AlInP2 in P-4m2
functional: GGA-PBEsol
volume: 22.8 Å³/atom

Ti2CN in R-3m
functional: r²SCAN
volume: 9.8 Å³/atom

BaSnSi3O9 in P-6c2
functional: r²SCAN
volume: 13.9 Å³/atom
measured: volume 13.77 Å³/atom (diffraction)

Tl2HgSe4 in I-4
functional: r²SCAN+rVV10
volume: 29.3 Å³/atom